Calculated properties

[vdW-DF3-opt2] rhombohedral RbTi2(PO4)3 (R-3c): volume = 13.3 Å³/atom; vs experiment: volume 12.97 Å³/atom (295 K, diffraction)
[MACE-MPA-0 (machine-learned potential)] hexagonal Ti6PdSn2 (P-62m): volume = 18.0 Å³/atom
[r2SCAN] GeSeS (I212121): volume = 26.3 Å³/atom
[rigid-ion Morse (force field)] rhombohedral Si3GeO8 (R-3): volume = 8.2 Å³/atom
[r2SCAN] cubic ScCdNi4 (F-43m): volume = 13.2 Å³/atom
[r²SCAN+rVV10] triclinic C13H14ClN3O3 (P-1): volume = 9.7 Å³/atom
[SevenNet-l3i5 (machine-learned potential)] rhombohedral Pb2ZrNbO6 (R3m): volume = 14.6 Å³/atom
[r2SCAN] tetragonal ScIr2Si2 (I4/mmm): volume = 15.6 Å³/atom